Calculated properties

Within r2SCAN+rVV10, Sn2TiSe3Te3 (space group Cm) is found to have a calculated band-gap energy of 0.00 eV.
PdS2 (space group P21/c) was studied in HSE, where its calculated band-gap energy equals 1.49 eV. Experimentally, PdS2 (Pbca) has a band gap of 0.7 eV.
Within HSE, Ba2FeSnO6 (space group P4/mmm) is found to have a calculated band-gap energy of 0.00 eV.
K4HgP2 (space group R-3m) was studied in HSE06 with spin-orbit coupling, where its calculated band-gap energy equals 1.70 eV.
γ-CuI (space group F-43m) (on the r2SCAN+rVV10 structure) was studied in B3LYP, where its calculated band-gap energy equals 3.01 eV. When CuI (F-43m) is measured, the band gap is 3.06 eV (sphalerite, 298 K).
Na3Ca3ReO8 (space group R-3m) was studied in r²SCAN, where its calculated band-gap energy equals 1.81 eV.
Within r2SCAN+rVV10, C11H11ClN2O2S (space group P-1) is found to have a calculated band-gap energy of 3.16 eV.
C6H16Cu2N2O12 (space group P-1) (at 0.5 GPa) was studied in DD-RSH-CAM, where its calculated band-gap energy equals 1.45 eV.